Calculated properties

Crystal  Space group  Case  experiment  Method  Result
Ba2HgAs2  Pnnm  -  -  r2SCAN+rVV10  magnetic moment 0.00 μ_B/atom
layered LiRhO₂  -  -2% biaxial strain in the (0001) plane  -  GGA-PBE  theoretical band gap 1.29 eV
ordered InSe₀.₅S₀.₅  No. 160  ultrathin sheet, 4 layers  -  r2SCAN+D3(BJ)  cleaving energy 0.27 J/m2
V₃Sb₂Se₃  No. 189  +2.4% uniaxial strain along [0001]  -  LDA  N(E) within ~0.2 eV of EF 0.823 states/eV per atom; spin polarisation near the Fermi level 56.57 %; largest local magnetic moment (spin contribution) 1.431 Bohr magnetons
GaSc3N4  R-3m  -  -  PET-MAD-S 1.6 (machine-learned potential)  orientation-averaged phonon thermal conductivity at 300 K 8.378 W m⁻¹ K⁻¹; phonon thermal conductivity perpendicular to the c-axis at 300 K 10.51 W m⁻¹ K⁻¹; κL along the c axis at 300 K 4.117 W m⁻¹ K⁻¹; mean κ_lat of the monoisotopic crystal at T = 300 K 8.401 W m⁻¹ K⁻¹
ordered Sn₀.₅Si₀.₅O₂  No. 82  -  -  LDA  formation enthalpy -2.28 eV/atom
SrO  P63/mmc  -  SrO (Fm-3m): formation enthalpy = -592 kJ/mol (298 K, Kubaschewski thermochemical tables)  r²SCAN  formation enthalpy -2.93 eV/atom
Na₂CuSb  No. 63  -  -  r2SCAN+rVV10  effective hole mass mh* along the direction of largest mass 1.13 m_0; energy separation between the highest and second-highest valence bands at the VBM k-point 0.41 eV; smallest vertical gap to the next band up among states near the conduction band edge 0.03 eV; smallest separation ΔE_min to the next band for near-edge hole states 0.17 eV; largest effective mass of either carrier type along any direction 1.13 m_0
Cu3Au-type NbIr₃  -  -  -  GGA-PBEsol  C44 270.1 GPa; ν (Hill average) 0.238; polycrystalline longitudinal elastic wave velocity vl 5.825 km/s; transverse elastic wave velocity in the polycrystal 3.417 km/s; Debye temperature from elastic wave velocities 461.1 K
ZnTe  No. 161  -  ZnTe (F-43m): cohesive energy = 104.6 kcal/mol; ZnTe (cubic, F-43m): density = 5.72 g/cm³ (298 K)  GGA-PBE  ρ_calc 4.46 g/cm³; atomization energy per atom 2.06 eV/atom
Ta₂O₅  -  (010) surface slab, about 13 Å thick  -  GGA-PBEsol  a-axis length 3.844 Å; cell parameter along the b axis 3.866 Å; ⟨dNN⟩ 1.930 Å; thickness between the outermost atoms 11.01 Å
ZrPt2Si2  I4/mmm  -  -  PET-OMAD-S (machine-learned potential)  compression modulus 187 GPa